1. BiSbI6 (P312, No. 149), freestanding sheet, 1-layer: r2SCAN+D3(BJ) cleavage energy 0.17 J/m2
2. La2MnH7 (R-3m): PBE density 3.87 g/cm³, energy above competing phases 15 meV/atom, cohesive energy 3.27 eV/atom
3. Zr2TaB6 (R-3m, No. 166): PBEsol density 8.153 g/cm³, mean distance to the nearest neighbour 2.024 Å, lattice constant a 5.419 Å, lattice constant c 10.29 Å, mean distance from Zr to its 12 nearest neighbours 2.492 Å, mean distance from Ta to its 12 nearest neighbours 2.488 Å
4. lithium nitrate (R-3c, No. 167): PBEsol elastic constant C44 20.94 GPa, highest zone-centre vibration of the computed cell 1409 cm⁻¹, Poisson's ratio (Hill average) 0.232, longitudinal speed of sound in a polycrystal 5.821 km/s, transverse speed of sound in a polycrystal 3.439 km/s, elastic Debye temperature 536.5 K
5. Sr2ZnN2 (I4/mmm, No. 139), +1.5% biaxial strain parallel to (001): RPBE mean electron effective mass 0.35 m_e
6. rock-salt SrTe (Fm-3m), +2.4% biaxial strain in the (110) plane, other dimensions held: GW (G₀W₀@PBE) calculated smallest direct gap 3.565 eV; vs expt.: unstrained SrTe (Fm-3m): smallest direct gap = 3.6 eV (optical spectroscopy)
7. HfWN2 (P-6m2, No. 187): SevenNet-0 (machine-learned potential) lowest optical phonon at the zone centre (negative if imaginary) 78.00 cm⁻¹
8. BeZnS2 (P-4m2), -3.6% uniaxial strain along [001]: MACE-MPA-0 (machine-learned potential) energy relative to the unstrained cell 5.125 meV/atom, uniaxial stress, positive in tension -2.547 GPa
9. La3Ta2N6 (I4/mmm, No. 139): r2SCAN density 8.57 g/cm³, energy above competing phases -154 meV/atom, cohesive energy 6.77 eV/atom, states at Fermi level 0.16 per eV per atom
10. rock-salt barium telluride: GW (G₀W₀@PBE) calculated smallest direct gap 2.859 eV
11. Ga2S3 (P21/c): r2SCAN+D4 density 3.42 g/cm³, energy above competing phases 50 meV/atom; vs expt.: Ga2S3 (Cc): density = 3.7 g/cm³
12. YOS (I4/mmm, No. 139): r2SCAN+rVV10 density 4.31 g/cm³, energy above competing phases 77 meV/atom, cohesive energy 6.32 eV/atom
13. InAl2As2Sb (I-4m2): rSCAN volume 26.7 Å³/atom
14. silver indium sulfide (R-3m, No. 166): HSE06 with spin-orbit coupling excess of the least direct gap over the band gap by HSE06 with spin-orbit coupling 0.00 eV, narrowing of HSE06's band gap by spin-orbit coupling 0.01 eV
15. ordered Cd0.6Zn0.4Cl2 (R-3m, No. 166): r2SCAN density 3.01 g/cm³, energy above competing phases 95 meV/atom, cohesive energy 2.56 eV/atom
16. RbHI2 (I4/mcm): HSE06 calculated least direct gap 4.84 eV
17. vanadium disulfide (P-3m1, No. 164), freestanding sheet, layer count 2: PBE+D3(BJ) cleavage energy 0.64 J/m2
18. W2TeO9 (Cm, No. 8): PET-OMat-S (machine-learned potential) volume 15.4 Å³/atom
19. UMn2P2 (I4/mmm, No. 139): PBE volume 13.9 Å³/atom
20. Ti2VSnSe8 (P-3m1, No. 164), -3.6% biaxial (0001) strain at constant perpendicular cell length: LDA density of states within about 0.4 eV of the Fermi level 0.446 states/eV per atom, spin polarisation near the Fermi level 7.53 %, largest spin moment on one atom 0.618 μB
21. IrAgNiAl3 (P4mm): PBEsol lowest optical phonon at the zone centre (negative if imaginary) 68.15 cm⁻¹, resistivity from phonons at 300 K (in the basal plane) 10.09 μΩ cm, resistivity from phonons at 300 K (along c) 10.18 μΩ cm, electron-phonon coupling constant λ 0.263, electrons' mean free path at 300 K 18.83 nm
22. YCuSi2 (Cmcm, No. 63): r2SCAN formation energy -0.61 eV/atom
23. rutile FeF2 (P42/mnm): HSE03 net magnetic moment 0.00 μB/atom; vs expt.: FeF2 (amorphous): saturation moment per atom = 1.3 μB (film, approximate; saturated at high field, below 21 K, magnetization)
24. PbB2O3F2 (P63cm, No. 185): r2SCAN+rVV10 net magnetic moment 0.00 μB/atom